At the r²SCAN level, Ta5SeS (I4mm) shows a mass density of 13.11 g/cm³, a cohesive energy per atom of 6.98 eV per atom and a total density of states (TDOS) at E_F of 0.613 per eV per atom.

At the r²SCAN level, tetragonal Zr2FeH5 (I4cm, tetragonal) shows a mass density of 5.97 g/cm³, a decomposition energy ΔE_d (compound minus competing phases) of 78 meV per atom, a cohesive energy per atom of 3.86 eV per atom and a total density of states (TDOS) at E_F of 0.24 per eV per atom.

At the GGA-PBE level, hexagonal RbNi4Sn5 (P-6m2, hexagonal) shows a mass density of 6.81 g/cm³, a cohesive energy per atom of 3.71 eV per atom and a total density of states (TDOS) at E_F of 0.78 per eV per atom.

At the r²SCAN level, orthorhombic SrTa2O6 (strontium metatantalate) (Pnma, orthorhombic) shows a mass density of 7.63 g/cm³, a decomposition energy ΔE_d (compound minus competing phases) of -30 meV per atom and a cohesive energy per atom of 7.16 eV per atom.

Experiment gives Nb2O5 (phase not stated) a density of 4.6 g/cm³ (given as specific gravity) and a cohesive energy of 6.85 eV per atom (atomization enthalpy at 298 K, from measured heats, thermochemical cycle). According to r²SCAN, Nb2O5 (C2) has a mass density of 5.55 g/cm³, a decomposition energy ΔE_d (compound minus competing phases) of 354 meV per atom and a cohesive energy per atom of 6.40 eV per atom.

Experiment gives Ta2Ni (I4/mcm) a = 6.216, c = 4.872 Å (diffraction). According to GGA-PBEsol, CuAl2-type Ta2Ni (I4/mcm) has a mass density of 15.30 g/cm³, a mean distance to the closest neighbouring atom of 2.543 Å, an a-axis length of 6.161 Å, a lattice constant c of 4.810 Å and an average distance from the Ni site to its 10 nearest neighbors of 2.571 Å.

According to r²SCAN, Ni3Ga2Ge (P6/mmm) has a mass density of 7.75 g/cm³, a cohesive energy per atom of 4.24 eV per atom and a total density of states (TDOS) at E_F of 0.533 per eV per atom.

In the lab, OsS2 (Pa-3) shows a density of 9.47 g/cm³ (cubic) and a = 5.619 Å (cubic). At the GGA-PBEsol level, pyrite-type osmium disulfide shows a mass density of 9.576 g/cm³, a mean distance to the closest neighbouring atom of 2.281 Å, an a-axis length of 5.609 Å and an average distance from the Os site to its 6 nearest neighbors of 2.342 Å.

According to GGA-PBE, trigonal Na9(N3)I8 (P-31m, trigonal) has a mass density of 3.36 g/cm³, a decomposition energy ΔE_d (compound minus competing phases) of 17 meV per atom and a cohesive energy per atom of 2.83 eV per atom.

At the r²SCAN level, L12 YPt3 (Pm-3m) shows a mass density of 16.28 g/cm³, a cohesive energy per atom of 6.35 eV per atom and a total density of states (TDOS) at E_F of 0.719 per eV per atom.

According to r²SCAN, tetragonal Na4Ba2O(PO4)2 (I4/mmm, tetragonal) has a mass density of 3.57 g/cm³, a decomposition energy ΔE_d (compound minus competing phases) of 88 meV per atom and a cohesive energy per atom of 4.92 eV per atom.

Experiment gives BiOBr (P4/nmm) a density of 8.1 g/cm³. At the r²SCAN+D4 level, matlockite-type bismuth oxide bromide shows a mass density of 7.97 g/cm³ and a decomposition energy ΔE_d (compound minus competing phases) of -79 meV per atom.

At the r²SCAN level, tetragonal V2Pd (P4/nmm, tetragonal) shows a mass density of 8.29 g/cm³, a decomposition energy ΔE_d (compound minus competing phases) of -4 meV per atom, a cohesive energy per atom of 4.68 eV per atom and a total density of states (TDOS) at E_F of 0.78 per eV per atom.

At the r²SCAN level, trigonal Ni2WSi (P3m1, trigonal) shows a mass density of 11.55 g/cm³, a decomposition energy ΔE_d (compound minus competing phases) of 182 meV per atom, a cohesive energy per atom of 5.70 eV per atom and a total density of states (TDOS) at E_F of 0.78 per eV per atom.

At the GGA-PBE level, half-Heusler TbPtSb shows a mass density of 10.83 g/cm³, a decomposition energy ΔE_d (compound minus competing phases) of -157 meV per atom and a total density of states (TDOS) at E_F of 0.00 per eV per atom.

At the r²SCAN level, YFe4B8 (Fmmm) shows a mass density of 5.51 g/cm³, a decomposition energy ΔE_d (compound minus competing phases) of 412 meV per atom, a cohesive energy per atom of 5.57 eV per atom and a total density of states (TDOS) at E_F of 0.26 per eV per atom.

At the GGA-PBE level, orthorhombic MgCuP (Pnma, orthorhombic) shows a mass density of 4.39 g/cm³, a decomposition energy ΔE_d (compound minus competing phases) of -27 meV per atom, a cohesive energy per atom of 3.28 eV per atom and a total density of states (TDOS) at E_F of 0.01 per eV per atom.

In the lab, BiVO4 (pucherite, Pbcn) shows a density of 6.63 g/cm³ (calculated from unit cell, X-ray). According to r²SCAN+D3, tetragonal scheelite BVO (I41/a, tetragonal) has a mass density of 7.13 g/cm³ and a decomposition energy ΔE_d (compound minus competing phases) of -73 meV per atom.

At the r²SCAN level, tetragonal Li2B2O3F2 (I-4, tetragonal) shows a mass density of 2.75 g/cm³ and a cohesive energy per atom of 5.63 eV per atom.

Experimentally, CaCO3 (Pnma) has a density of 2.93 g/cm³ (aragonite, mineral specific gravity). Experimentally, CaCO3 (R-3c) has a cohesive energy of 2849.3 kJ/mol (298 K, enthalpy of atomisation at 298.15 K). At the GGA-PBE level, aragonite (calcium carbonate) shows a mass density of 2.85 g/cm³, a decomposition energy ΔE_d (compound minus competing phases) of 23 meV per atom and a cohesive energy per atom of 6.08 eV per atom.

At the r²SCAN+rVV10 level, hexagonal Mo2Se3S (P-6m2, hexagonal) shows a mass density of 5.81 g/cm³, a decomposition energy ΔE_d (compound minus competing phases) of 27 meV per atom and a cohesive energy per atom of 4.65 eV per atom.

According to r²SCAN+U, orthorhombic Cd2NiO2(BO3) (Pbam, orthorhombic) has a mass density of 6.25 g/cm³ and a decomposition energy ΔE_d (compound minus competing phases) of 61 meV per atom.

According to r²SCAN, TiBeSi2 (P4/nmm) has a mass density of 3.71 g/cm³, a cohesive energy per atom of 4.87 eV per atom and a total density of states (TDOS) at E_F of 0.17 per eV per atom.

Experiment gives AlOCl (Pmmn) a density of 2.6 g/cm³ (powder, X-ray density, X-ray diffraction). At the optB86b-vdW level, orthorhombic AlOCl (aluminium oxychloride) (Pmmn, orthorhombic) shows a mass density of 2.90 g/cm³ and a decomposition energy ΔE_d (compound minus competing phases) of 4 meV per atom.